Calculated properties

Nb3S4(10-10) on a NiAl(110) substrate by r²SCAN+rVV10 → work of separation 1.50 J/m², shortest distance across 2.40 Å, contact potential -1.23 eV
Na2In2Se3S (space group C2) by r²SCAN+rVV10 shifted to the HSE06 gap → computed onset above band gap 0.10 eV, onset of direct absorption at 10 per μm 3.53 eV, direct absorption at 589 nm 0.00 per μm, efficiency of an ideal solar cell 0.5 μm thick by direct absorption 10.1 %
rhombohedral samarium oxyfluoride, Sm interstitial by r²SCAN with HSE06 band edges → zero phonon line (hole capture at charge +2) 3.73 eV, relaxation energy (hole capture at charge +2) 0.87 eV, mean phonon energy (hole capture at charge +2) 57 meV, lower bound on the Huang Rhys factor (hole capture at charge +2) 15.2, classical barrier to nonradiative capture (hole capture at charge +2) 2.37 eV, emission peak if radiative (hole capture at charge +2) 2.87 eV
AmTaN3 (space group Pnma) by DFT-r2SCAN → computed band gap 0.0 eV
MnIrB (space group P-62m) by DFT-r2SCAN → energy of formation -0.4 eV/atom
Sc2GaVO6 (space group R3) by r²SCAN+U → electrons per atom (filled shells, Sc 3d) 1.2, band centre from the valence band top (filled shells, Sc 3d) -4.36 eV, electrons per atom (filled shells, Ga 4s) 0.5, band centre from the valence band top (filled shells, Ga 4s) -7.44 eV, electrons per atom (filled shells, Ga 4p) 0.7, band centre from the valence band top (filled shells, Ga 4p) -5.42 eV
jervisite (NaScSi2O6) by DFT-HSE06 → volume 11 Å³/atom; vs measured: volume 11.38 Å³/atom (diffraction)
Nb2FePdSn2 (space group I-42d) by DFT-r2SCAN → mean longitudinal polar phonon 33 meV
C12H6N2O4Pb (space group Pmn21) by r²SCAN+rVV10 and r²SCAN → elastic constant (C11) 186 GPa, elastic constant (C12) 36.9 GPa, elastic constant (C13) 35.3 GPa, elastic constant (C22) 24.3 GPa, elastic constant (C23) 18.0 GPa, elastic constant (C33) 35.6 GPa
Y11In6Ge4 (space group I4/mmm) by DFT-r2SCAN → bulk modulus 70 GPa
Cu6NbVTe8 (space group P-42m), substitutional Mo impurity at the vanadium site by DFT-HSE06 (remark: further charges may be stable) → transition level above valence band (+1/-1) 0.60 eV, transition level below conduction band (+1/-1) 0.75 eV
InSiS3 (space group P-31m) by BEEF-vdW → energy of formation -0.6 eV/atom
copper titanate (space group Cm) by r²SCAN+U → computed band gap 0.9 eV
C31H19N3 (space group Cc), at 1.5 GPa by DFT (LDA) → computed band gap 2.1 eV
Gd2Ni2In (space group P4/mbm) by HSEsol → density of states within about 0.2 eV of the Fermi level 0.417 states/eV per atom, spin polarisation near the Fermi level 2.59 %, largest spin moment on one atom 7.114 μB
Ag2BeSnSe4 (space group I-42m), at 300 K by r²SCAN+rVV10 → cubic forces at classical thermal displacements percent of harmonic 22, four phonon percent of heat carrying phonons scattering 31, tunnelling percent of conductivity 16
C20H24N2O10 (space group P-1) by r²SCAN+rVV10 → electron density of states mass 3.5 m_e, effective density of conduction states at 300 K 1.6e+20 per cm³, distance to the next conduction band 0.98 eV, hole mass 2.3 m_e, hole density of states mass 4.7 m_e, effective density of valence states at 300 K 2.6e+20 per cm³
P-3m1 ZrS2(0001) on P63/mmc MoTe2(0001) by r²SCAN+rVV10 with HSE06 band edges → valence offset (film less substrate) -0.76 eV, conduction offset (film less substrate) -0.30 eV
Ta4InSnC2 (space group P-6m2) by WC (remark: doubtful: it includes the strain energy of another functional's geometry) → energy of formation -0.4 eV/atom
TlMgSbS3 (space group P21/m) by DFT-HSE06 → computed band gap 2.0 eV
FrLaHgSe3 (space group Cmcm) by r²SCAN+rVV10 → mean Bader charge (Fr) 0.82 e, mean Bader charge (La) 1.85 e, mean Bader charge (Hg) 0.24 e, mean Bader charge (Se) -0.97 e
Cu2CoO4 (space group Fd-3m) by r²SCAN+U → log moment slope with log volume 0.39, hydrostatic bulk modulus 186 GPa
Cd4S2SeTe (space group Cm) by DFT-PBEsol → lowest optical phonon at the zone centre (negative if imaginary) 29.21 cm⁻¹
Ca6CuAu2Bi3 (space group Immm) by optB88-vdW → computed band gap 0.0 eV